Calculated properties

Formula  Space group  System  experimental value  Method  Average volume per atom [Å³ per atom]
cubic Ba2IrNiO6  Fm-3m, cubic  (001) biaxial strain, ε = +2%  -  r2SCAN+rVV10  13.1
tetragonal MgY2SiN4  I-42m, tetragonal  -  -  DFT-LDA  13.9
tetragonal Ta8Sn  I4/mmm, tetragonal  -  -  HSE06 hybrid DFT  18.5
tetragonal PtPdZn  I4mm, tetragonal  -  -  SCAN  14.1
orthorhombic TiCoGe  Pnma, orthorhombic  -  -  r2SCAN meta-GGA  13.6
AgHg2GaTe4  Pmn21  -  -  HSE06+D3  31.3
orthorhombic Dy2FeC4  Ibam, orthorhombic  -  -  r2SCAN meta-GGA  12.8
ZnTeSe4  P2/c  -  -  PET-OMAD-S (machine-learned potential)  26.7
orthorhombic RaCu3O4  Cmmm, orthorhombic  -  -  r2SCAN meta-GGA  15.8
tetragonal NaAlSi  P4/nmm, tetragonal  -  volume = 21.03 Å³/atom (diffraction)  DFT-LDA  19.8
Ca5MgTe6  P31m  -  -  DFT (PBEsol)  37.4
monoclinic Ta2Se3  P21/m, monoclinic  (100) biaxial strain, ε = -2.4%  -  HSE06 hybrid DFT  19.3
cubic Mg3ZnN  Pm-3m, cubic  -  -  r2SCAN meta-GGA  15.3
orthorhombic MgBi2  Cmcm, orthorhombic  -  -  r2SCAN+rVV10  27.9
V2O5  Pbam  -  V2O5 (Pmmn): volume = 12.91 Å³/atom (diffraction)  r2SCAN meta-GGA  13.7
tetragonal LiCuAl2Se4  I-4, tetragonal  -  -  r2SCAN meta-GGA  22.2
tetragonal Ca2AlO4  I4/mmm, tetragonal  -  -  r2SCAN meta-GGA  11.5
monoclinic TiTa3C  P21/m, monoclinic  -  -  DFT (PBEsol)  15.0
chalcopyrite CdSiAs2  -  -  -  PET-OMat-S (machine-learned potential)  24.8
tetragonal TaMo4  I4/m, tetragonal  (001) biaxial strain, ε = +2.4%  -  r2SCAN meta-GGA  16.6
monoclinic KGa(SO4)2  C2/m, monoclinic  -  -  r2SCAN meta-GGA  13.3
Pb2Bi2STe4  R3m  -  -  DFT-LDA  31.7
orthorhombic Cs2Li2HfS4  C222, orthorhombic  -  -  r2SCAN meta-GGA  28.9
tetragonal ZrNbSn2Sb2  P4mm, tetragonal  -  -  r2SCAN meta-GGA  23.0
monoclinic Pt4SiGe3  Pm, monoclinic  (100) biaxial strain, ε = -1%  -  MACE-MPA-0 (machine-learned potential)  16.2
tetragonal SnGeSe4  P-42c, tetragonal  -  -  DFT-LDA  26.7
monoclinic ErI2Br  C2/m, monoclinic  -  -  r2SCAN+rVV10  39.6
orthorhombic MoNi2  Cmcm, orthorhombic  -  -  DFT (PBEsol)  11.9
triclinic Cu2CoF6  P-1, triclinic  -  -  r2SCAN+U  11.7
hexagonal Ti3InB4  P-6m2, hexagonal  -  -  r2SCAN meta-GGA  11.2
trigonal TiRe3S6Te2  P3m1, trigonal  -  -  r2SCAN+D3(BJ)  19.6
tetragonal LaRu2Si2  I4/mmm, tetragonal  -  -  r2SCAN meta-GGA  17.9